Calculated properties

Crystal, Symmetry, System, Method, Remark, Result, observed
Mn3Sn, #225, -1.5% uniaxial strain along [001], BLYP, not the ground state, magnetic moment per atom 1.64 Bohr magnetons per atom, -
Mg2ZnO3, #164, Mg vacancy (V_Mg), r²SCAN with HSE06 band edges, -, ZPL energy for electron capture by the -1 charge state 3.68 eV; reorganization energy for electron capture by the q = -1 defect 1.21 eV; average phonon energy ⟨ħω⟩ for electron trapping at a defect of charge -1 64 meV; Huang–Rhys factor (lower bound) for electron capture in the -1 charge state 19.0; classical electron capture barrier for charge state -1 1.26 eV; peak photon energy emitted if electron capture by the -1 charge state is radiative 2.47 eV, -
KTlCd2Cl6, C2/c, -, r²SCAN+rVV10, -, calculated bandgap 3.48 eV, -
AgAsO3, #148, -, r2SCAN meta-GGA, -, volume per atom 11.9 Å³ per atom, AgAsO3 (Pca21): volume 13.57 Å³/atom (diffraction)
NiPdSn4, #123, -, r2SCAN meta-GGA, -, mean Ni Bader volume 15.5 Å3; mean Pd Bader volume 20.7 Å3; mean Sn Bader volume 23.1 Å3, -
C10H6Br6HgN2, #12, -, r²SCAN+rVV10, -, splitting of the top two valence bands 0.04 eV, -
InGa4BP6, #1, "neutral P vacancy (V_P) (site 6 of 6), 24-atom cell, from the pure elements", HSE06 hybrid DFT, doubtful: it includes the strain energy of another functional's geometry, ΔEf 1.79 eV, -
La7Rh3, #186, -, r2SCAN meta-GGA, -, La root mean square displacement (1D RMSD) at 0 K 0.043 Å; Rh root mean square displacement (1D RMSD) at 0 K 0.051 Å, -
VAlB4, #191, -, r²SCAN + spin-orbit coupling, -, mL(V) with spins along the c direction -0.007 μB; mL(V) with spins along the a direction -0.008 μB, -
CaScMn2Ge2, #164, -, AM05, doubtful: it includes the strain energy of another functional's geometry, formation energy from the elements -0.33 eV per atom, -
Ta5Mo4Co, #123, -, r2SCAN meta-GGA, -, magnetization 0.088 T; Fermi-level spin polarization 20 %, -
Pd2Au3Bi2, P-1, -, r2SCAN meta-GGA, -, Pd-4d N(EF) per eV per Pd atom 0.30; Au-5d N(EF) per eV per Au atom 0.091; Bi-6s N(EF) per eV per Bi atom 0.036; Bi-6p N(EF) per eV per Bi atom 0.58, -
LaZrTi, #129, -, r2SCAN meta-GGA, -, "ε″ (interband, 0.5 eV) 124; ε″ (interband, 0.75 eV) 84; ε″ (interband, 1 eV) 64; ε″ (interband, 1.25 eV) 45; ε″ (interband, 1.5 eV) 35; ε″ (interband, 2 eV) 25", -
Ce(IO3)2F2, #33, -, r2SCAN meta-GGA, -, I–O nearest-neighbor distance 1.79 Å; Ce–F nearest-neighbor distance 2.13 Å, -
K2ZnP2O7, P42/mnm, -, r2SCAN meta-GGA, -, K 3p electron count per atom (filled states) 6.0; occupied K 3p band center relative to the valence band maximum -10.93 eV; Zn 3d electron count per atom (filled states) 9.9; occupied Zn 3d band center relative to the valence band maximum -3.91 eV; P 3p electron count per atom (filled states) 1.1; occupied P 3p band center relative to the valence band maximum -5.02 eV, -
hexagonal BN, -, small electron polaron, r²SCAN+rVV10, "The perfect crystal gains by a distortion that a defect or a carrier set off in another calculation, so it is probably unstable at 0 K, and these numbers are for the undistorted form; no self-trapped carrier was found", trapping energy 0.00 eV, -
Zr5MoN6, C2/m, -, r2SCAN meta-GGA, -, ρ_calc 7.51 g/cm^3; formation energy with respect to competing phases 65 meV per atom; cohesion energy 6.90 eV per atom; DOS(EF) 0.40 per eV per atom, -
Pt2AuTe3, #164, "S-for-Te substitution (S_Te), 1 in 18", r2SCAN meta-GGA, -, substitution energy -0.11 eV, -
AgBC4N4, #215, -3% uniaxial strain along [001], GGA-PBEsol, -, static k value 3.0, -
Ca3AsP2, #189, -, r²SCAN+rVV10, -, splitting of the top two valence bands 0.00 eV, -
Nb2RuMo4, #160, -, SevenNet-l3i5 (machine-learned potential), -, wavenumber of the lowest-lying optical phonon at the Brillouin zone centre (negative if imaginary) 97.15 1/cm, -
CaCoP4O12, #15, at 300 K, r²SCAN+U, -, CV/V 2.05 MJ/(m³ K), -
Ga6P4AsSb, #156, "Te-for-P substitution (Te_P) (site 4 of 4), 1 in 16", HSE06 hybrid DFT, -, calculated HOMO-LUMO energy gap ΔEHL 0.000 eV, -
ZnHg4Se2Te3, I-4m2, -, GGA-PBEsol, -, formation energy from the elements -0.21 eV per atom, -
Pd(001) on a Ga2O3(01−12) (corundum structure) substrate, -, -, r²SCAN+rVV10, -, equilibrium interface separation deq 1.94 Å, -
ZnGaAlTeSe3, #1, -, r²SCAN and r²SCAN+rVV10, signs depend on the cell's orientation, electro-optical coefficient r63 -3.13 pm/V; electro-optical coefficient r41 -3.04 pm/V; electro-optical coefficient r52 -3.02 pm/V; electro-optical coefficient r11 -0.86 pm/V; electro-optical coefficient r23 -0.82 pm/V; electro-optical coefficient r53 -0.61 pm/V, -
GeAsSe, Pnna, -, r²SCAN + spin-orbit coupling, -, S_undoped(900 K) -658 μV K⁻¹, -
Ti3WIr2, P4/mmm, -, MACE-MPA-0 (machine-learned potential), without LO-TO splitting, ω_max(Γ) 269 1/cm, -
CuBe, Pm-3m, -, r2SCAN meta-GGA, -, formation energy from the elements -0.11 eV per atom, -
TlTeF5, #62, -, r²SCAN+rVV10 shifted to the HSE06 gap, -, optical absorption edge at 1 μm⁻¹ (direct transitions only) 6.14 eV; calculated absorption onset relative to the band gap 0.36 eV; optical absorption edge at 10 μm⁻¹ (direct transitions only) 6.33 eV; α_direct at λ = 589 nm 0.00 per μm; theoretical maximum power conversion efficiency of a 0.5 μm thick solar cell from direct absorption 0.0 %, -
MgV2O6, C2/m, -, PBE0, -, volume per atom 13.2 Å³ per atom, volume 11.28 Å³/atom (diffraction)
Rb4Ce3PaS8, R-3m, -, r²SCAN+rVV10, -, mean Rb Bader volume 28.0 Å3; mean Ce Bader volume 21.1 Å3; mean Pa Bader volume 21.5 Å3; mean S Bader volume 33.8 Å3, -